Computed values

At the PBE level, Hg incorporated on the Ag sublattice in tetragonal LiAgCl2 (I4_1/amd) (substitution level 1/8) shows a calculated largest energy gap near the Fermi level of 0.450 eV and a calculated energy separation between the highest filled and lowest empty states of 0.000 eV.
According to PBEsol+DMFT at 600 K with a fixed double counting, paramagnetic, tetragonal Ni2Pd4CuZn (I4/mmm) (double counting: fixed, kelvin: 600) has a paramagnetic DMFT band gap of 0.0 eV, a largest long-lived local moment along one axis in paramagnetic DMFT of 0.7 μ_B and a largest single-axis instantaneous local moment from dynamical mean-field theory of 1.07 μ_B.
At the PBE level, tetragonal Ba2TmNbO6 (I4/m) shows a mass density of 6.97 g/cm³ and an energy relative to competing phases of -47 meV per atom.
At the r2SCAN with independent particles and HSE06's gap level, beta-Al2TiO5 shows an ε∞ (IPA) of 3.66, a constringence of 33.9, a polarization-dependent absorption edge shift of 0.27 eV and a linear absorption coefficient at a wavelength of 589 nm of 0.00 per μm.
According to PBEsol, Ti2CGe MAX phase (uniaxially strained by -1.5% along [0001]) has a ρab (phonon-limited, 300 K) of 14.87 micro-ohm cm, a phonon-induced electrical resistivity in the c direction at 300 K of 18.97 micro-ohm cm, an electron-phonon coupling parameter of 0.316 and an electron MFP at 300 K of 8.751 nm. Measurements on unstrained Ti2CGe (211 MAX phase, P63/mmc) find a resistivity of 30 μΩ cm (300 K).
According to r2SCAN, TlFeSe2 (Pna21) has a mean atomic volume of 28.5 Å3/atom. Experiment gives TlFeSe2 (C2/m) a volume of 25.75 Å³/atom (diffraction).
According to PBEsol, NaNSe3 (R-3c) has a lowest optical-branch frequency at the BZ center (negative for an imaginary mode) of -76.82 1/cm.
At the PET-OMat-S (machine-learned potential) level, trigonal Al3NP2 (P3m1) shows a lowest optical-branch frequency at the BZ center (negative for an imaginary mode) of 90.13 1/cm.
According to r2SCAN+D4, orthorhombic P3N3Br3F3 (Cmc2_1) has a calculated bandgap of 5.04 eV.
According to r2SCAN, Li2ZrTeO6 (R3) has a conduction-band effective mass of 0.78 m0.
According to PET-MAD-S 1.6 (machine-learned potential), a two-dimensional crystal of Ta3NbS8 (strained +1% along both in-plane axes) has a lowest optical-branch frequency at the BZ center (negative for an imaginary mode) of 80.43 1/cm.
At the r2SCAN level, Si7O13 (P21) shows a calculated min. direct gap of 4.83 eV.
At the PBEsol level, SiGe (P-3m1) (+3% biaxial strain in the (0001) plane) shows a Debye temperature from elastic wave velocities of 423.2 K.
According to PET-OMAD-S (machine-learned potential), monoclinic Cd4Te3S (Cm) has an enthalpy of formation of -0.41 eV per atom.
At the r2SCAN level, monoclinic Cs3AgO2 (C2/c) shows an enthalpy of formation of -1.02 eV per atom.
At the r2SCAN+rVV10 level, Na3TlSe (I4/mmm) shows a mean atomic volume of 26.2 Å3/atom.
At the r2SCAN level, tetragonal La2Mn3FeSi4 (P-4m2) shows a mass density of 5.65 g/cm³, an energy relative to competing phases of 12 meV per atom, a cohesive energy of the solid of 4.68 eV per atom and an electronic density of states at the Fermi level N(EF) of 0.28 per eV per atom.
According to r2SCAN, hexagonal Zr6OsBi2 (P-62m) has a total magnetic moment per atom of 0.00 μB per atom.
According to r2SCANh, LiCuGa2O4 (Pc) has a calculated min. direct gap of 1.17 eV, a mass density of 5.08 g/cm³ and an energy relative to competing phases of 87 meV per atom.
According to rSCAN, tetragonal La2PSe (P4/mmm) has a density of electronic states g(E) within roughly 0.4 eV on either side of the Fermi level of 0.358 states/eV per atom.
At the PBEsol level, GaAlP2 (P-4m2) (remark: without LO-TO splitting) shows a highest optical phonon frequency at Γ of 451 1/cm.
At the PBE+D3 level, rhombohedral AlInGa2S6 (R3) (uniaxially strained by +1.5% along [11-20]) shows an orientationally averaged effective hole mass (harmonic average) of 0.640 m0, a strain energy of 1.310 meV per atom and a uniaxial stress (+ tensile, − compressive) of 1.451 GPa.
At the SevenNet-0 (machine-learned potential) level, phase III KNO3(11-20) surface (t_film = 11.0 Å) shows a surface energy γ of 0.21 J/m2.
At the r2SCAN level, tetragonal LiScO2 (I4_1/amd) shows a K0 of 131 GPa.